Computed values

crystal	symmetry	system	measured	method	remark	result
Rh₂BaSi₉	C2/c, No. 15	P_Si defect, site 4e at 0 0.75 0.25	-	HSE06	further charges may be stable	transition level above valence band (+1/0) 0.34 eV; transition level below conduction band (+1/0) 0.00 eV
Zr3GeTe3	I4132	-	-	r2SCAN+rVV10	metallic, and in good metals electrons carry most of the heat	bulk over shear modulus 1.49; longitudinal sound speed 4.40 km/s; transverse sound speed 2.62 km/s; mean sound speed 2.90 km/s; Debye temperature 293 K; minimum lattice thermal conductivity 0.62 W/(m K)
YGe₂	Cmmm, No. 65	at 300 K	-	r2SCAN	-	frequency below which heat is carried in 100 nm grains (50%) 69 cm-1; frequency below which heat is carried in 100 nm grains (90%) 147 cm-1
LaPt4P6	C2/c	-	-	r2SCAN	-	mean Bader charge (La) 1.70 e; mean Bader charge (Pt) -0.43 e; mean Bader charge (P) 0.01 e
Ge/ZnCdS (Zn content 81.25%) interface (substrate: ZnS₀.₇₅Te₀.₂₅(110))	-	-	-	HSE06+SOC	this method failed a lab check: barrier for electrons	electron barrier from the first layer into the second 0.067 eV
delafossite silver indium oxide	R-3m, No. 166	-3% uniaxial strain along [11-20]	unstrained AgInO2 (R-3m): volume 14.63 Å³/atom (diffraction)	BLYP	-	volume 15.8 Å³/atom
Au₃Na₂KSbP	R3m, No. 160	-0.8% biaxial strain in the (0001) plane	-	PET-OMat-S (machine-learned potential)	-	lowest optical phonon at the zone centre (negative if imaginary) 35.93 cm⁻¹
glassy Ge₄₆Si₁₇Te₁₀Se₂₇ (at.%)	-	-	-	r2SCAN+rVV10	a learned potential made the glass; its conductivities tend to be high	Cahill-Pohl minimum thermal conductivity at 300 K 0.45 W/(m K); Cahill-Pohl minimum thermal conductivity at high temperature 0.46 W/(m K); longitudinal speed of sound 3.43 km/s; transverse speed of sound 1.97 km/s
AuCa₃Si₃	C2/m, No. 12	-	-	r2SCAN	-	electrons per atom (filled shells, Au 5d) 9.7; band centre from the Fermi level (filled shells, Au 5d) -5.28 eV; electrons per atom (filled shells, Si 3p) 3.6; band centre from the Fermi level (filled shells, Si 3p) -2.60 eV
AlGa₆As₇	I-4m2, No. 119	-	-	r2SCAN	-	net moment 0.00 μB/atom
BiSnAu₄La₂	P-3m1, No. 164	-	-	r2SCAN	-	reflectance (450 nm) 50 %; reflectance (550 nm) 46 %; reflectance (633 nm) 57 %; reflectance (650 nm) 58 %
Ni₆ZrGe₆	P6/mmm, No. 191	-	-	r2SCAN	-	permittivity at 633 nm (ε1) 6.1; permittivity at 633 nm (ε2) 24